Simulation summary

Crystal & Space group & System & experiment & Functional & Atomic volume [Å3/atom] \\
\hline
Ta₅W & Cmmm, #65 & - & - & HSE06 & 17.7 \\
YZrO₃ & C2, #5 & - & - & r²SCAN & 13.8 \\
CuAuLi8 & I41/a & +1% biaxial strain in the (001) plane & - & HSE12s & 16.7 \\
K₂LiCoH₆ & P3̄m1, #164 & - & - & r²SCAN+rVV10 & 12.3 \\
MgCdZnS₃ & Imm2, #44 & - & - & PET-OMat-S+D3(BJ) (machine-learned potential) & 22.2 \\
La₅AgS₈ & I4̄, #82 & - & - & r²SCAN & 23.7 \\
wurtzite magnesium selenide & - & - & - & HSE06 & 26.4 \\
Rb2PaUO6 & P4/mmm & - & - & r²SCAN & 16.5 \\
C₈H₈N₄O₂ & P2₁/c, #14 & at p = 1.5 GPa & C8H8N4O2 (P21/c) at ambient pressure: volume = 8.95 Å³/atom (100 K, diffraction) & HSE06+D3 & 8.2 \\
Sn₂Pb₂SeTe₃ & Cmmm, #65 & at p = 3 GPa & - & r²SCAN & 30.5 \\
YCrFeCoC & Pmmm, #47 & ε_biax = -3% in the (001) plane & - & LDA & 11.1 \\
V₂NiAs₃ & C2/m, #12 & - & - & r²SCAN & 15.5 \\
Sr4Hf3O10 & Cmce & - & - & r²SCAN & 14.3 \\
RuCoAl & Cmcm, #63 & ε_biax = -1.6% in the (001) plane & - & r²SCAN+rVV10 & 12.5 \\
calcium selenite & P2₁, #4 & - & - & r²SCAN & 16.8 \\
Ba₃NiRu₂O₉ & P3̄m1, #164 & - & - & r²SCAN+U & 13.0 \\
HgBrI & Cmc2₁, #36 & at p = 2 GPa & - & HSE06+D3 & 32.9 \\
NaCa₂MoF₈ & Cmmm, #65 & - & - & r²SCAN+U & 15.0 \\
La2Fe2O5S2 & C2/m & - & - & r²SCAN & 17.1 \\
RbAu₃Si & R3m, #160 & - & - & SevenNet-0 (machine-learned potential) & 24.5 \\
Cs₂RbIrO₆ & Fm3̄m, #225 & - & - & r²SCAN & 19.3 \\
RaAu₂F₈ & I4̄, #82 & - & - & r²SCAN & 17.1 \\
Zn₃Fe₂Al₄Te₁₂ & I4̄2m, #121 & - & - & r²SCAN & 30.5 \\
Fr₂MgH₄ & I4/mmm, #139 & - & - & r²SCAN & 20.6 \\